Computed values

Calculations on Ba$_9$Y$_2$Si$_6$O$_{24}$ (#148) with r2SCAN yield a total (electronic + ionic) dielectric constant of 20.2.
Calculations on Ta3Ru12Ga10Ge (Amm2) with r2SCAN yield a magnetic moment per atom of 0.00 μ_B/atom.
With r2SCAN, we obtain for ordered Ba$_{0.5}$Ca$_{0.5}$ZrO$_3$ (#44) a mass density of 5.42 g/cc, a formation energy ΔE$_{cp}$ relative to the most competing phases of 44 meV/atom and a cohesive energy of 6.81 eV atom⁻¹.
Calculations on FrRbSe$_2$ (#189) with r2SCAN+rVV10 yield a principal component of the electric field gradient at the francium site of -3.79 ×10²¹ V/m², a η of the EFG at Fr of 0.05, a principal component of the electric field gradient at the rubidium site of -0.77 ×10²¹ V/m², a η of the EFG at Rb of 0.67, a magnitude of e²qQ/h at the Rb site of 2.48 MHz and a highest nuclear quadrupole resonance frequency of rubidium of 1.33 MHz.
With r2SCAN+D3(BJ), we obtain for Sr$_2$ZnO$_2$I$_2$ (#139) an electron effective mass m* of 0.38 m_0.
In the lab, unstrained SnSe (orthorhombic Pnma (layered, black-phosphorus-like)) shows a hole mass of 0.2 m_e (Shubnikov-de Haas oscillations). With rVV10, we obtain for SnSe (#11) (-2% uniaxial strain along [100]) a harmonic average of the effective mass of holes over crystal directions of 0.104 m_0, an energy difference ΔE with respect to the unstrained lattice of 0.811 meV/atom and a stress along the uniaxial loading direction (positive for tension) of -0.469 GPa.
With r2SCAN, we obtain for amorphous Ge37Te36Se27 (remark: a learned potential made the glass) a dielectric constant κ (static) of 20.449.
Calculations on electrons in Ba5P2O2 (Ima2) with HSE06 + SOC yield a highest power factor normalised by the relaxation time at 300 K with a Seebeck coefficient of magnitude no less than 100 microvolts per K of 2.3 ×10¹⁰ W/(m K² s) and a highest power factor normalised by the relaxation time at 600 K with a Seebeck coefficient of magnitude no less than 100 microvolts per K of 12 ×10¹⁰ W/(m K² s).
With r2SCAN, we obtain for Ta$_4$Nb$_5$In (#123) a bare Drude plasma energy of 5.25 eV, a minimum unscreened plasma energy over polarizations of 2.40 eV, a lowest-energy plasmon of 20.32 eV, a localized surface plasmon resonance quality factor −ε$_1$/ε$_2$ at 633 nm of 0.33, a solar absorptance of an opaque sample of 35 % and a luminous transmittance T$_{lum}$ for a 10 nm thin film of 26 %.
Calculations on Li$_2$CeSbSe$_4$ (#119) with r2SCAN yield a ΔE$_f$ of -1.30 eV atom⁻¹.
Calculations on SrCaMgAs$_2$ (#36) with r2SCAN and r2SCAN+rVV10 yield a n (E ∥ a) of 2.786, an index of refraction for b-polarized light of 2.771 and an index of refraction for c-polarized light of 2.782.
Calculations on GdCoGe3 (Cmmm) with HSE06 yield a ΔE$_f$ of -0.45 eV atom⁻¹.
With HSE06, we obtain for a random alloy of Ta2V0.75Co0.25O6 (P42/mnm) a calculated bandgap of 1.59 eV.
Calculations on Mg2Zn3 (Cmce) with r2SCAN yield a NN Zn–Zn separation of 2.47 angstrom and a nearest-neighbour bond length d(Mg–Zn) of 2.80 angstrom.
Calculations on NaTmS$_2$(10-14) deposited on Rb$_2$S$_3$(010) with r2SCAN+rVV10 with HSE06 band edges (remark: 4f levels left out) yield a band offset VBM(NaTmS$_2$) − VBM(Rb$_2$S$_3$) of -0.32 eV and a band offset CBM(NaTmS$_2$) − CBM(Rb$_2$S$_3$) of 0.45 eV.
Calculations on 8H-Ba$_2$CrTaO$_6$ with r2SCAN+U yield a nearest-neighbour bond length d(Ta–O) of 1.95 angstrom, a nearest-neighbour bond length d(Cr–O) of 1.96 angstrom and a nearest-neighbour bond length d(Ba–O) of 2.74 angstrom.
With r2SCAN, we obtain for B33 HfPt (Cmcm) a mean CLTE (1000 K) of 8.3 10⁻⁶/K.
Calculations on ordered Cu$_2$CdSi$_{0.5}$Ge$_{0.5}$S$_4$ (#38) with MS1 yield an electron effective mass m* of 0.18 m_0.
Calculations on the magnesium nickel iron oxide MgNiFe4O8 (C2/m) (at 600 K) with r2SCAN+U yield a size of cubic forces relative to harmonic forces in per cent for classical thermal motion of 23, a four-phonon scattering as a percentage of all scattering of heat-carrying phonons of 7 and a percentage of κ$_{lat}$ carried by phonon coherences of 6.
Calculations on a fluorine substitutional on oxygen (F$_{O}$) in rhombohedral perovskite BiAlO$_3$ (in the growth that favours it most) with r2SCAN with HSE06 band edges (remark: further charges may be stable) yield a formation energy (E$_F$ = E$_g$/2) of 0.09 eV.
Calculations on Fe(SeO$_4$)F (#15) with r2SCAN+U yield a critical temperature for antiferromagnetic order of 86 K, a T$_{MFA}$ of 215 K and a Curie-Weiss temperature θ$_{CW}$ of -259 K.
With r2SCAN, we obtain for Mg2Rh3Sn (Cmmm) a volume of 15.3 Å3/atom.
In the lab, OsN2 (Pnnm) shows a = 4.102, b = 4.91, c = 2.714 Å (synchrotron powder XRD at ambient pressure, on the paper's own axes). With PBEsol, we obtain for marcasite OsN$_2$ a mass density of 13.53 g/cc, a ⟨d$_{NN}$⟩ of 1.621 angstrom, a unit cell dimension a of 4.108 angstrom, a b lattice parameter of 4.900 angstrom, a c lattice constant of 2.663 angstrom and a ⟨d$_{NN}$⟩ (Os site, 6-fold coordination) of 2.071 angstrom.
With PBEsol, we obtain for the (10-10) surface of CdSnS$_2$ (#186) (14.1 Å film) (remark: doubtful: the cells may differ in a second way, such as a distortion that only some of them made, so their differences needn't come from the stated change) an E$_{surf}$ of 0.14 J m-2.
With r2SCAN, we obtain for TlBi$_4$F$_{13}$ (#82) an E$_{hull}$ of 0.0 meV/atom, a cohesive energy of 3.80 eV atom⁻¹, a mass density of 7.95 g/cc and an E$_{form}$ (SOC) of -2.401 eV atom⁻¹.
With TPSS, we obtain for SnHg$_5$Se$_5$Te (#156) (remark: doubtful: it includes the strain energy of another functional's geometry) a ΔE$_f$ of -0.15 eV atom⁻¹.
Calculations on Li$_3$TaS$_3$Te (#160) with r2SCAN yield a lowest zone-centre optic mode frequency (negative when imaginary) of 59.42 cm-1, a mean electronic dielectric constant ε$_∞$ of 3.250, a zero-frequency electronic refractive index (directional average) of 1.803 and a birefringence (n$_e$ − n$_o$) of 0.085.
With r2SCAN, we obtain for Pd$_5$Ga (#12) a Drude plasma frequency of 5.03 eV, an rms band velocity at the Fermi level of 4.85 ×10⁵ m/s, an electrical resistivity times electron MFP of 10.6 ×10⁻¹⁶ Ω m², a lowest plasma frequency ω$_p$ of 4.38 eV, a maximum plasma frequency of 5.34 eV and a ρλ product along the best axis of 8.99 ×10⁻¹⁶ Ω m².
Calculations on CsNa$_2$Au$_3$Sb$_2$ (#166) with r2SCAN+rVV10 yield a ΔE$_f$ of -0.45 eV atom⁻¹.
With r2SCAN+rVV10 with HSE06 band edges, we obtain for P63mc MgTe(10-10) on Pm-3m CsHgF3(100) a band offset VBM(MgTe) − VBM(CsHgF$_3$) of 1.58 eV and a band offset CBM(MgTe) − CBM(CsHgF$_3$) of 2.36 eV.
With r2SCAN with hybrid band edges, we obtain for the Zn$_{0.8}$Si$_{0.2}$O$_{1.2}$/GaN interface (remark: a learned potential made the glass) a VBO (barrier for holes) of 0.822 eV.
Calculations on Ba$_5$Sb$_4$ (#64) with HSE06 yield a calculated direct band gap of 1.11 eV, a calculated E$_{gap}$ with SO coupling of 0.70 eV and a calculated minimum direct band gap with spin-orbit coupling of 1.04 eV.